Simulation summary

compound  space group  case  method  remark  result  measured
ordered In0.5Al0.5P  No. 156  -  GLLB-SC  -  calculated E_g^dir 2.743 eV  In0.5Al0.5P (alloy, F-43m): smallest direct gap = 2.69 eV (film, 5 K)
Rh3Y2Si  No. 166  -  PBEsol with the coupling to phonons  -  electronic specific heat coefficient γ 11.13 mJ/(mol K²)  -
Sn2LaKSe6  No. 123  -  PET-OMat-S (machine-learned potential)  -  lowest ω_opt(Γ) (< 0 if imaginary) -53.36 cm⁻¹  -
NaInC2O6  No. 61  -  DFT-HSE06  -  ΔE_f -1.62 eV/atom  -
α-boron  -  pressure: 2.5 GPa  optB88-vdW  -  calculated E_g 1.46 eV  B (phase not stated) at ambient pressure: band gap = 1.45 eV
ReHfBa2O6  No. 51  -  DFT-r2SCAN  -  crystallographic density D_x 8.77 g/cm^3; cohesive energy per atom 6.46 eV/atom  -
TaBiF8  No. 65  pressure: 1.5 GPa  SevenNet-0+D3(BJ) (machine-learned potential)  -  volume 13.3 Å^3/atom  -
chalcopyrite CuGaTe2  I-42d  -  r²SCAN+rVV10  -  total magnetic moment per atom 0.00 Bohr magnetons per atom  -
Sb2Te2S  No. 11  -  r²SCAN+rVV10  -  volume 31.8 Å^3/atom  -
ordered Ga0.2Al0.8  -  (001)-oriented film, thickness ≈ 12 Å, indexed as {311} in the underlying cubic cell, Tl substituted for the outermost Al  DFT-PBE  -  DOS near E_F (about ±0.2 eV) 0.390 states/eV per atom  -
AlB2-type yttrium diboride  No. 191  -  DFT-PBE  -  lowest ω_opt(Γ) (< 0 if imaginary) 347.3 cm⁻¹  -
w-boron nitride  No. 186  pressure: 7.5 GPa  GFN1-xTB (tight binding)  -  hole effective mass m_h* harmonically averaged over directions 0.974 m_0  -
rock-salt barium oxide  -  pressure: 6 GPa  DFT (LDA)  -  volume 19.1 Å^3/atom  -
rhombohedral lanthanum aluminate  No. 167  pressure: 12 GPa  DFT (LDA)  -  calculated E_g^dir 3.716 eV  LaAlO3 (R-3c) at ambient pressure: band gap = 5.6 eV (single crystal, optical measurement)
ZnCo2O3  Cc  -  DFT-r2SCAN  -  calculated E_g (direct) 0.59 eV  -
Si7Sb  R3m  close pair  DFT (LDA)  doubtful  pair interaction energy (negative = attractive) 0.276 eV  -
ordered Ti0.25Zr0.75N  No. 139  -  DFT-PBEsol  -  resistivity ρ at 300 K 18.1 μΩ-cm  -
CuAl  No. 166  -  DFT-r2SCAN  -  calculated E_g 0.00 eV  CuAl (body-centered orthorhombic): band gap = 0 eV (metallic, no gap)
layered LiRhO2  R-3m  -  DFT-PBE  -  volume 9.8 Å^3/atom  -
BiPbAu  No. 129  -  DFT-r2SCAN  -  300 K resistivity of 8-nm-wide square nanowires calculated with the r²SCAN functional 39.5 μΩ-cm  -
Li4Al3GaO8  P1  -  SevenNet-l3i5 (machine-learned potential)  -  G_VRH 52.56 GPa; E_VRH 131.8 GPa; max. Γ phonon freq. (computed cell) 777.2 cm⁻¹; mixing enthalpy with respect to Pna21 LiGaO2 and Pna21 LiAlO2 2.481 meV per atom; Poisson's ratio (Voigt–Reuss–Hill average) 0.254; longitudinal wave velocity of the polycrystalline aggregate 7.301 km/s  -
CdBa2O3  No. 62  -  DFT-r2SCAN  -  crystallographic density D_x 6.38 g/cm^3; cohesive energy per atom 4.52 eV/atom  -
Si2N2O  Cmc21  +3% uniaxial strain along [010]  DFT-PBEsol  -  lattice parameter a 8.860 Å; lattice constant b 5.687 Å; c-axis length 4.853 Å; crystallographic density D_x 2.721 g/cm^3; mean nearest-neighbor separation 1.671 Å; distance from silicon to the closest atom in its first coordination shell 1.632 Å  Si2N2O (Cmc21): a = 8.891, b = 5.478, c = 4.83 Å (diffraction, on the paper's own axes); unstrained Si2N2O (Cmc21): density = 2.8 g/cm³ (theoretical (fully dense) density)
LuPbCsF6  No. 107  -  DFT-PBE  -  calculated E_g 4.09 eV  -
copper vanadium selenide  No. 215  -  PET-OMAD-S (machine-learned potential)  doubtful  Tr(κ_L)/3 at room temperature 7.172 W/(m K); average κ_L at room temperature (isotopically pure) 7.330 W/(m K)  thermal conductivity = 4.27 W/(m K) (295 K, laser flash)
L12 Tl3La  No. 221  -  DFT-r2SCAN  -  resistivity ρ at 300 K 22.6 μΩ-cm  -
ordered Hg0.5Zn0.5S0.5Te0.5  No. 160  -  SevenNet-0 (machine-learned potential)  -  bulk modulus B 41 GPa  -
Nd3YB4O12  No. 6  -  a learned potential, quasi-harmonic to first order, on a structure that the potential relaxed and DFT didn't  -  mean linear thermal expansivity at room temperature calculated with a machine-learned force field (MLFF) 12.9 ×10⁻⁶ K⁻¹; average coefficient of linear thermal expansion between 300 and 1000 K from a machine-learned interatomic potential 14.2 ×10⁻⁶ K⁻¹; Grüneisen parameter γ at room temperature (MLIP) 1.96; constant-volume temperature derivative of pressure at room temperature from a machine-learned force field 4.73 MPa/K  -
In2Zn  No. 225  -  DFT-PBE  -  DOS near E_F (about ±0.2 eV) 0.374 states/eV per atom; average electron speed at the Fermi level 13.08 10⁵ m/s; G_VRH 13.37 GPa; E_VRH 36.41 GPa; single-crystal elastic constant C11 62.12 GPa; single-crystal elastic constant C12 34.46 GPa  -
Tl2AlF5  P4/mmm  -  r²SCAN+rVV10  -  modulus of rigidity 17 GPa; Young's modulus 45 GPa  -
RhBiO3  No. 63  temperature: 300  Boltzmann equation in PET-MAD, on a structure that the potential relaxed and DFT didn't  -  off-diagonal fraction κ_OD/κ_L at room temperature (phonon Boltzmann transport, MLFF) 1 %; four-phonon scattering fraction for heat-carrying phonons at room temperature (BTE, MLIP) 7 %; phonon mean free path at 50% cumulative lattice thermal conductivity at room temperature (BTE, machine-learning potential) 31.1 nm  -
GaMgLi  No. 156  -  r²SCAN, from the optical spectrum  -  plasma frequency ω_p of the free electrons 6.04 eV  -